Calculated properties

r2SCAN+rVV10 gives Cs$_{3}$Sc$_{3}$TiS$_{8}$ (R-3m) an energy above hull (E$_{hull}$) of 47 meV per atom, a crystal binding energy relative to isolated atoms of 4.89 eV/atom and a ρ$_{calc}$ of 3.56 g/cc.
r²SCAN predicts that Rh2IrGe4 (C2/m) has a bulk modulus of 133 GPa.
r2SCAN+SOC gives n-type conduction in Ag$_{2}$TeSe$_{2}$S (Cc) (remark: The undoped crystal's own electrons and holes change the coefficient by 10 μV/K or more up to 10¹⁹ per cm³ at 900 K, and the second set's often at heavier doping and lower temperature too. Those values hang on the gap, and on giving electrons and holes the same relaxation time. r2SCAN usually makes a gap too narrow. HSE06 gives these bands a gap of 1.24 eV) a S (900 K, doping 1e+18 cm⁻³) of -122 μV K⁻¹, a S (900 K, doping 1e+19 cm⁻³) of -432 μV K⁻¹, a S (900 K, doping 1e+20 cm⁻³) of -292 μV K⁻¹ and a S (900 K, doping 1e+21 cm⁻³) of -122 μV K⁻¹.
r²SCAN predicts that oxygen-site bromine (BrO) in lithium niobate-type magnesium titanate (1 out of 24) has a total spin magnetic moment of the cell of 1 μB and a largest atomic spin magnetic moment of 0.364 μB.
r2SCAN+rVV10 gives a (001)-oriented surface of Bi$_{3}$VO$_{7}$ (P-1) a VBM depth below vacuum of 6.51 eV.
GW (G₀W₀@HSE06) predicts that Ga$_{2}$Sc$_{2}$AlN$_{5}$ (R3m) (P = 3 GPa) has a calculated minimum direct band gap of 2.788 eV.
r²SCAN predicts that Ir$_{2}$FeGa (Fm-3m) has a site-resolved magnetic moment (Ir) of 0.57 μB and a site-resolved magnetic moment (Fe) of 3.40 μB.
PET-OMat-S (machine-learned potential) predicts that Sn2Ge3SeTe4 (Imm2) has a min. optical phonon freq. at Γ (imag. as negative) of -64.00 1/cm.
HSE06 predicts that C$_{13}$H$_{12}$Cl$_{2}$O$_{5}$ (P2$_{1}$) has a calculated band gap of 3.83 eV.
PBEsol gives CsScSeTe (R3m) a bulk modulus of 37 GPa.
r²SCAN predicts that Ti$_{8}$FeRh$_{3}$ (P4/mmm) has a modulus of rigidity of 79.2 GPa, an elastic modulus (E) of 200 GPa, a Poisson ratio (ν) of 0.26, a ρ$_{calc}$ of 6.91 g/cc and an incompressibility K of 141 GPa.
r²SCAN gives V5GaB2 (I4/mcm) an average interband ε₂ between 800 and 2500 nm of 41.
HSE06 gives ordered Ge$_{0.25}$Si$_{0.75}$ (I-42d) (under uniaxial strain of +3% in the [100] direction, other dimensions fixed) (remark: without LO-TO splitting) a maximum zone-center phonon frequency (no LO-TO splitting) of 492 1/cm. As measured, Ge0.25Si0.75 (diamond-type random alloy, Fd-3m) has a highest zone-centre phonon of 502 cm⁻¹ (film, 300 K, Raman scattering).
r²SCAN predicts that CdZrNi2 (P4/mmm) has a resistivity–mean free path product in the basal plane of 10.73 10⁻¹⁶ Ω m² and a ρλ along the c-axis of 8.951 10⁻¹⁶ Ω m².
r²SCAN gives a (0001)-oriented surface of Hf$_{2}$InN (P6$_{3}$/mmc) a surface energy γ of 1.86 J m⁻².
r²SCAN predicts that Ta$_{2}$NbMo (P4/mmm) has a bulk modulus of 212 GPa.
r2SCAN+rVV10 with HSE06 band edges predicts that a cubic GaP (110)/tetragonal CuInS$_{2}$ (110) heterostructure (remark: this method missed its lab check) has a conduction-band offset (film minus the substrate) of 1.07 eV.
r²SCAN predicts that Li$_{2}$MgSnS$_{4}$ (I-4) has a mean Bader atomic volume of lithium of 3.7 Å^3, a mean Bader atomic volume of magnesium of 6.4 Å^3, a mean Bader atomic volume of tin of 18.5 Å^3 and a mean Bader atomic volume of sulfur of 36.5 Å^3.
r²SCAN predicts that BiIn$_{3}$Te$_{2}$ (I4/mmm) has a superconducting transition temperature for μ* = 0.10 of 2.1 K and a superconducting transition temperature for μ* = 0.16 of 0.91 K.
r²SCAN predicts that CeCo2Si2 (I4/mmm) has a ρ$_{calc}$ of 6.84 g/cc, an energy relative to competing phases of -75 meV per atom, a crystal binding energy relative to isolated atoms of 5.25 eV/atom and a Fermi-level density of states of 0.87 per eV per atom.
r²SCAN gives YSc$_{2}$SnB (P4/mmm) a per-atom electron population of the occupied Y(4d) states of 2.1, an yttrium 4d band centre (filled states only, Fermi level at zero) of -2.07 eV, a per-atom electron population of the occupied Sc(3d) states of 1.7, a scandium 3d band centre (filled states only, Fermi level at zero) of -1.49 eV, a per-atom electron population of the occupied Sn(5s) states of 1.4 and a tin 5s band centre (filled states only, Fermi level at zero) of -7.25 eV.
HSE06+SOC predicts that positive charge carriers (holes) in Ag$_{4}$CdSi$_{2}$S$_{7}$ (Cc) has a (S²σ/τ)_max at T = 300 K of 6.6 ×10¹⁰ W/(m K² s), a (S²σ/τ)_max at T = 600 K of 9.8 ×10¹⁰ W/(m K² s) and a (S²σ/τ)_max at T = 900 K of 11 ×10¹⁰ W/(m K² s).
HISS predicts that a (101)-oriented surface of Fe$_{2}$AlB$_{2}$ (P4/mbm) (film thickness 8.8 Å) has a density of electronic states g(E) within roughly 0.2 eV on either side of the Fermi level of 0.131 states/eV per atom, a spin polarisation near the Fermi level of 38.91 % and a largest atomic spin magnetic moment of 2.481 μB.
r²SCAN predicts that Sc2PtCu2 (Immm) has an ε″ (interband, 0.5 eV) of 47, an ε″ (interband, 0.75 eV) of 36, an ε″ (interband, 1 eV) of 25, an ε″ (interband, 1.25 eV) of 27, an ε″ (interband, 1.5 eV) of 24 and an ε″ (interband, 2 eV) of 15.